{"compound": "Cu2YGdO2Se2", "space_group": "P4mm", "method": "r²SCAN", "average volume per atom [Å³/atom]": 16.5}
{"compound": "Ra4NaB3N6", "space_group": "Im-3m", "method": "r²SCAN", "average volume per atom [Å³/atom]": 19.1}
{"compound": "IrNi8Co3Sb12", "space_group": "P-31m", "method": "r²SCAN", "average volume per atom [Å³/atom]": 17.2}
{"compound": "TiAg2K2S4", "space_group": "P1", "method": "MACE-MPA-0 (machine-learned potential)", "average volume per atom [Å³/atom]": 27.0}
{"compound": "Al2Zn4La3", "space_group": "C2/m", "method": "r²SCAN", "average volume per atom [Å³/atom]": 23.6}
{"compound": "Ir6ScY5", "space_group": "Cmmm", "method": "r²SCAN", "average volume per atom [Å³/atom]": 19.4}
{"compound": "HfThBa2O6", "space_group": "I4/m", "method": "r²SCAN", "average volume per atom [Å³/atom]": 16.4}
{"compound": "Zn13Al3", "space_group": "Amm2", "method": "r²SCAN", "average volume per atom [Å³/atom]": 14.8}
{"compound": "Gd2GeWO8", "space_group": "I-4", "method": "r²SCAN", "average volume per atom [Å³/atom]": 12.3}
{"compound": "PtNi2S4", "space_group": "Imma", "method": "r²SCAN", "average volume per atom [Å³/atom]": 16.2}
{"compound": "β-Mo2N", "method": "BLYP", "average volume per atom [Å³/atom]": 12.6, "observed": "volume 11.76 Å³/atom (diffraction)"}
{"compound": "Sn3Sc2Se3Te3", "space_group": "C2/m", "method": "r²SCAN", "average volume per atom [Å³/atom]": 28.6}
{"compound": "Tl3BSe3", "space_group": "P21/m", "method": "r2SCAN+rVV10", "average volume per atom [Å³/atom]": 27.1, "observed": "volume 27.18 Å³/atom (diffraction)"}
{"compound": "AcMg3Cs2F12", "space_group": "R-3m", "method": "r²SCAN", "average volume per atom [Å³/atom]": 16.1}
{"compound": "Ga5BP6", "space_group": "Pmm2", "method": "GFN1-xTB (tight binding)", "average volume per atom [Å³/atom]": 20.6}
{"compound": "CsIBr2", "space_group": "P63/mmc", "method": "r²SCAN", "average volume per atom [Å³/atom]": 61.8}
{"compound": "ordered Cs0.5K0.5TiO6I", "space_group": "C2", "system": "biaxially strained by +2.4% in the (001) plane", "method": "PET-MAD-S 1.6+D3(BJ) (machine-learned potential)", "average volume per atom [Å³/atom]": 16.8}
{"compound": "Al3PO7", "space_group": "R3m", "method": "PBEsol+D3(BJ)", "average volume per atom [Å³/atom]": 10.1}
{"compound": "CrLi2Cl4", "space_group": "C2/c", "method": "r2SCAN+U", "average volume per atom [Å³/atom]": 20.5, "observed": "volume 20.39 Å³/atom (diffraction)"}
{"compound": "ordered Mg0.5Cd0.5S0.5Te0.5", "space_group": "P3m1", "method": "GGA-PBEsol", "average volume per atom [Å³/atom]": 28.5}
{"compound": "Sn5(PO4)6", "space_group": "R-3", "method": "r²SCAN", "average volume per atom [Å³/atom]": 13.4}
{"compound": "CdHgZn2Te4", "space_group": "Pmm2", "system": "Pm order with 62% unlike pairs", "method": "GGA-PBEsol", "average volume per atom [Å³/atom]": 31.0}
{"compound": "IrTa2", "space_group": "I4/mmm", "method": "PET-MAD-S 1.6 (machine-learned potential)", "average volume per atom [Å³/atom]": 16.9}
{"compound": "ZnRu2V", "space_group": "P4/mmm", "method": "GGA-PBEsol", "average volume per atom [Å³/atom]": 13.1}